First-principles data

La4Pt3Si (space group Pmn21) | r²SCAN | V/N 25.6 Å^3/atom
molybdenum (Mo), at 5 GPa | vdW-DF-C09 | V/N 15.2 Å^3/atom [expt.: Mo (Im-3m) at ambient pressure: volume = 15.57 Å³/atom (diffraction)]
Rb2(N3)I (space group I4/mmm) | r2SCAN+rVV10 | V/N 25.7 Å^3/atom
ScCo2Al (space group Fm-3m) | r²SCAN | V/N 13.1 Å^3/atom